{"compound": "Zr4CrBi2", "space_group": "I4/mcm, No. 140", "method": "r2SCAN", "average local spin moment of chromium inside atom-centered spheres [Bohr magnetons]": 1.87}
{"compound": "AgMnTe2", "space_group": "Cm, No. 8", "method": "PBEsol+DMFT", "max. long-lived d moment (PM state) [Bohr magnetons]": 4.435, "largest instantaneous d-shell magnetic moment [Bohr magnetons]": 4.509}
{"compound": "MoO3", "space_group": "Pc", "system": "(010) surface, ending in O over MoO, from the bulk band edges", "method": "HSE06", "CBM depth below vacuum [eV]": 5.97, "expt.": "MoO3 (Pnma): surface electron affinity = 6.4 eV"}
{"compound": "trigonal BaMg2As2(0001) on orthorhombic RbO(011)", "method": "r²SCAN+rVV10", "ideal work of separation (W_sep) [J m-2]": 0.512, "shortest distance across the interface [Å]": 2.13, "interfacial dipole shift [eV]": 2.56}
{"compound": "Ag3VS2Se2", "space_group": "Cmm2, No. 35", "method": "PBEsol", "remark": "doubtful", "mean high-frequency relative permittivity": 6.704, "n∞ (orientational average)": 2.589}
{"compound": "magnesium ditantalate (MgTa2O6)", "space_group": "Pmn21, No. 31", "method": "r2SCAN", "band gap pressure coefficient [meV/GPa]": 27.1, "computed derivative of the band gap with respect to ln V [eV]": -3.87, "computed change in the smallest direct energy gap per unit volumetric strain [eV]": -4.49, "K [GPa]": 143, "expt.": "MgTa2O6 (P42/mnm): bulk modulus = 205.8 GPa (powder, high-pressure synchrotron X-ray diffraction)"}
{"compound": "Nd2H2SeS", "space_group": "P-3m1, No. 164", "method": "r2SCAN", "me* in the ab plane [m0]": 0.35, "electron effective mass along [001] [m0]": 0.54}
{"compound": "Ga2TaO5", "space_group": "P-1, No. 2", "method": "r2SCAN", "magnetization M [μB per atom]": 0.00}
{"compound": "BaSi7P10", "space_group": "P1, No. 1", "method": "SCAN", "remark": "doubtful: it includes the strain energy of another functional's geometry", "E_form [eV per atom]": -0.37}
{"compound": "LaCe3Co2Ni2N2", "space_group": "Fmmm, No. 69", "method": "PBEsol", "E_form [eV per atom]": -0.56}
{"compound": "Cr3AlC2(10-10) surface", "space_group": "P63/mmc, No. 194", "method": "r2SCAN", "E_vac − EF [eV]": 4.42}
{"compound": "Ni2MnGa", "space_group": "I4/mmm", "method": "PBEsol+SOC", "magnetization M [μB per atom]": 1.00, "expt.": "Ni2MnGa (Fm-3m): saturation moment per atom = 1.05 μB"}
{"compound": "Ag4ZnAl3", "space_group": "I4/mmm, No. 139", "method": "r2SCAN", "DOS at EF [per eV per atom]": 0.29}
{"compound": "Gd2Ru3Ge5", "space_group": "Ibam, No. 72", "method": "r2SCAN", "fractional change in magnetic moment per fractional change in volume": 0.05, "K [GPa]": 145}
{"compound": "cadmium thiogallate (CdGa2S4)", "system": "single point on the r2SCAN geometry", "method": "HSE06", "computed bandgap energy [eV]": 3.30, "expt.": "band gap = 3.44 eV (single crystal, photoelectric measurements)"}
{"compound": "Sc4O4Se3", "space_group": "Amm2, No. 38", "system": "holes", "method": "HSE06+SOC", "thermopower at room temperature for a doping level of 1e+18 cm⁻³ [μV/K]": 555, "thermopower at room temperature for a doping level of 1e+19 cm⁻³ [μV/K]": 357, "thermopower at room temperature for a doping level of 1e+20 cm⁻³ [μV/K]": 161}
{"compound": "Ir2RhZn", "space_group": "Pmm2, No. 25", "method": "LDA", "electronic density of states near the Fermi level (within about 0.2 eV) [states/eV per atom]": 0.892, "average electron speed at the Fermi level [10⁵ m/s]": 3.359}
{"compound": "Cu2SnTe3", "space_group": "Imm2, No. 44", "system": "+2% biaxial strain parallel to (010)", "method": "r²SCAN+SOC", "cell volume per atom [Å³ per atom]": 29.5}
{"compound": "Be3Mn4Si3O12Se", "space_group": "P-43n, No. 218", "system": "300 K", "method": "r²SCAN+U", "median free path of the heat carriers [nm]": 170, "median group speed of heat-conducting phonon modes [km s⁻¹]": 3.2, "median τ of heat-carrying phonons [ps]": 36}
{"compound": "Ba3LaY3O9", "space_group": "R3, No. 146", "method": "r²SCAN+D3(BJ)", "remark": "doubtful: it includes the strain energy of another functional's geometry", "energy of mixing ΔE_mix (reference states: Ba3Y4O9 and Ba3La4O9, both in space group R3) [meV atom⁻¹]": 4.392}
{"compound": "AgTe2S4", "space_group": "C2/m, No. 12", "method": "r²SCAN+rVV10", "DOS at EF [per eV per atom]": 0.031}
{"compound": "C14H6CoKN2O8", "space_group": "I41/a, No. 88", "method": "HSE06", "computed bandgap energy [eV]": 4.56}
{"compound": "ZrSiO4", "space_group": "Cmmm", "method": "vdW-DF3-opt1", "cell volume per atom [Å³ per atom]": 10.4, "expt.": "ZrSiO4 (I41/amd): volume = 10.93 Å³/atom (diffraction)"}
{"compound": "copper trifluoride (CuF3)", "space_group": "R-3c, No. 167", "method": "r2SCAN", "specific heat cv at 298 K [J/g·K]": 0.673}